DFT results

* β-gallium(II) sulfide (P63/mmc): r2SCAN meta-GGA mean electronic permittivity 5.90, mean static permittivity 8.0, mean polar phonon 44 meV, mean phonon 28 meV [observed: electronic permittivity = 6.7 (hexagonal, in the basal plane), static permittivity = 8.63 (average over crystal directions)]